DFT results

FeSn in #12 by DFT (r2SCAN) => volume dependence of the magnetic moment, ∂ln m/∂ln V 0.83, bulk modulus (K) 86.3 GPa
Mn<sub>2</sub>ScSi<sub>2</sub> in #139 by DFT (r2SCAN) => volume dependence of the magnetic moment, ∂ln m/∂ln V 1.04, bulk modulus (K) 135 GPa
C6H8N2NiO4S in Cmcm by r2SCAN+rVV10 => volume dependence of the magnetic moment, ∂ln m/∂ln V -0.05, bulk modulus (K) 35.0 GPa
Fe3NiB2 in Fmm2 by DFT (r2SCAN) => volume dependence of the magnetic moment, ∂ln m/∂ln V 0.71, bulk modulus (K) 245 GPa
Ca2NiPtO6 in C2/m by r2SCAN+U => volume dependence of the magnetic moment, ∂ln m/∂ln V 1.16, bulk modulus (K) 138 GPa
Sc6AlAs2 in P-62m by DFT (r2SCAN) => volume dependence of the magnetic moment, ∂ln m/∂ln V 0.20, bulk modulus (K) 79.3 GPa
CuFe<sub>3</sub> in #65 by DFT (r2SCAN) => volume dependence of the magnetic moment, ∂ln m/∂ln V 0.49, bulk modulus (K) 169 GPa
Cr<sub>3</sub>F<sub>8</sub>In<sub>2</sub> in #2 by r2SCAN+U+rVV10 => volume dependence of the magnetic moment, ∂ln m/∂ln V 0.10, bulk modulus (K) 15.3 GPa
Al<sub>3</sub>CoZr<sub>2</sub> in #194 by DFT (r2SCAN) => volume dependence of the magnetic moment, ∂ln m/∂ln V 1.13, bulk modulus (K) 127 GPa
IrTi<sub>4</sub>Zn<sub>3</sub> in #123 by DFT (r2SCAN) => volume dependence of the magnetic moment, ∂ln m/∂ln V 6.27, bulk modulus (K) 144 GPa
double perovskite Ba<sub>2</sub>CaO<sub>6</sub>Re in #225 by DFT (r2SCAN) => volume dependence of the magnetic moment, ∂ln m/∂ln V 0.08
LaSc<sub>6</sub>Y in #187 by DFT (r2SCAN) => volume dependence of the magnetic moment, ∂ln m/∂ln V 1.26, bulk modulus (K) 46.4 GPa
Al<sub>2</sub>FeIr<sub>2</sub>MgTi<sub>2</sub> in #115 by DFT (r2SCAN) => volume dependence of the magnetic moment, ∂ln m/∂ln V 2.73, bulk modulus (K) 165 GPa
TiNi in P31m by DFT (r2SCAN) => volume dependence of the magnetic moment, ∂ln m/∂ln V 0.78, bulk modulus (K) 162 GPa; vs experiment: TiNi (B2, Pm-3m): bulk modulus = 140 GPa
InMn<sub>5</sub>Ti<sub>6</sub> in #71 by DFT (r2SCAN) => volume dependence of the magnetic moment, ∂ln m/∂ln V 1.88, bulk modulus (K) 76.8 GPa
Cr<sub>5</sub>Mn in #65 by DFT (r2SCAN) => volume dependence of the magnetic moment, ∂ln m/∂ln V 1.69, bulk modulus (K) 70.7 GPa
As<sub>2</sub>Fe<sub>2</sub>Sr in #139 by DFT (r2SCAN) => volume dependence of the magnetic moment, ∂ln m/∂ln V 0.50, bulk modulus (K) 59.9 GPa; vs experiment: bulk modulus = 63.63 GPa (powder, 295 K, synchrotron X-ray diffraction in helium)
Fe<sub>2</sub>GaZr in #51 by DFT (r2SCAN) => volume dependence of the magnetic moment, ∂ln m/∂ln V 1.08, bulk modulus (K) 125 GPa
YbCo4P12 in Im-3 by DFT (r2SCAN) => volume dependence of the magnetic moment, ∂ln m/∂ln V 15.9, bulk modulus (K) 148 GPa
Fe<sub>5</sub>Ge<sub>2</sub> in #12 by DFT (r2SCAN) => volume dependence of the magnetic moment, ∂ln m/∂ln V 0.69, bulk modulus (K) 141 GPa
CuSe<sub>4</sub>TiZr in #74 by DFT (r2SCAN) => volume dependence of the magnetic moment, ∂ln m/∂ln V 0.95, bulk modulus (K) 75.2 GPa
CoLa<sub>4</sub>Pt<sub>3</sub> in #25 by DFT (r2SCAN) => volume dependence of the magnetic moment, ∂ln m/∂ln V 2.58, bulk modulus (K) 74.5 GPa
ordered FeGa<sub>0.25</sub>Al<sub>0.75</sub> in #47 by DFT (r2SCAN) => volume dependence of the magnetic moment, ∂ln m/∂ln V 0.84, bulk modulus (K) 140 GPa
AlCo<sub>28</sub> in #217 by DFT (r2SCAN) => volume dependence of the magnetic moment, ∂ln m/∂ln V 0.49, bulk modulus (K) 215 GPa